First-principles data

- Mg<sub>2</sub>TlBr<sub>6</sub> (#2): r²SCAN+rVV10 theoretical E<sub>g</sub> (direct) 1.64 eV
- LiYOTe (P4/nmm): r²SCANh theoretical E<sub>g</sub> (direct) 3.28 eV, theoretical band gap including spin-orbit coupling 2.45 eV, density ρ 5.14 g/cm³, energy relative to competing phases 45 meV atom⁻¹
- MoCa<sub>3</sub>O<sub>6</sub> (#14): hybrid DFT (HSE06) theoretical band gap 3.90 eV
- Ga<sub>2</sub>NiY (#63): DFT (r2SCAN) density ρ 6.69 g/cm³, energy relative to competing phases 18 meV atom⁻¹, E<sub>coh</sub> per atom 4.30 eV per atom, density of states at the Fermi level 0.55 per eV per atom
- CuScSi (#189): DFT (r2SCAN) phonon-limited resistivity at 300 K along the most conductive direction (r2SCAN) 17.66 μΩ cm, resistivity anisotropy ρ<sub>max</sub>/ρ<sub>min</sub> (r2SCAN) 2.45, electrical resistivity due to phonon scattering at 77 K, calculated with Ziman's formula and the r2SCAN functional 3.36 μΩ cm, phonon-limited (1/ρ)(dρ/dT) at T = 300 K 0.393 % per K, Drude momentum relaxation time at T = 300 K calculated with r²SCAN 35.0 fs, unscreened plasma frequency ω<sub>p</sub> from the r²SCAN functional 2.19 eV
- In<sub>2</sub>Ni<sub>11</sub>Te<sub>4</sub>(001) surface (#38), no spin: r²SCAN+rVV10 specific surface energy 0.41 J m⁻²
- Mn9O8Cl2 (P1): DFT (r2SCAN) net magnetic moment μ 0.26 μB/atom
- Lu5Pd4 (I4/mmm): DFT (r2SCAN) V/N 21.2 Å^3/atom
- zinc-blende BP (F-43m), -1% uniaxial strain along [111]: DFT (PBEsol) lowest optical phonon frequency at Γ (imaginary shown as negative) 815.0 cm^-1, lattice thermal conductivity at 300 K, averaged over x, y and z 526.1 W/m-K, phonon thermal conductivity perpendicular to the c-axis at 300 K 514.8 W/m-K, c-axis phonon thermal conductivity κ<sub>ph</sub> at T = 300 K 548.7 W/m-K, directionally averaged lattice thermal conductivity at 300 K without isotope scattering 592.1 W/m-K [experiment: unstrained BP (F-43m): thermal conductivity 350 W/(m K) (300 K); unstrained BP (cubic, F-43m): thermal conductivity 500 W/(m K) (298 K); unstrained BP (zincblende, F-43m): thermal conductivity 4.6 W/(cm K), or 460 W/(m K)]
- Cr<sub>4</sub>CdMgSe<sub>8</sub> (#216): MACE-MPA-0 (machine-learned potential) polycrystalline transverse sound velocity 2.048 km/s, Debye temperature from elastic constants 242.0 K
- NiBeLa<sub>2</sub>O<sub>5</sub> (#74): r²SCAN+U density ρ 6.54 g/cm³
- Si<sub>2</sub>CSn (#42), -1% uniaxial strain along [001]: DFT (r2SCAN) V/N 18.6 Å^3/atom
- BiAu<sub>3</sub>K<sub>6</sub> (#225): hybrid DFT (HSE06) theoretical E<sub>g</sub> (direct) 1.11 eV
- AuNa<sub>3</sub>O (#221): DFT (r2SCAN) heat of formation -0.92 eV per atom
- Ba4Te3 (I-43d): r²SCAN+rVV10 maximum on-site magnetic moment 0.15 Bohr magnetons, saturation magnetisation μ_0M_s 0.08 T, magnitude of the spin polarization at the Fermi level 77 %, energy advantage of parallel spin alignment over the best alternative arrangement 14 meV per magnetic atom
- In2NAs (P-4m2): DFT (PBEsol) lowest optical phonon frequency at Γ (imaginary shown as negative) 72.04 cm^-1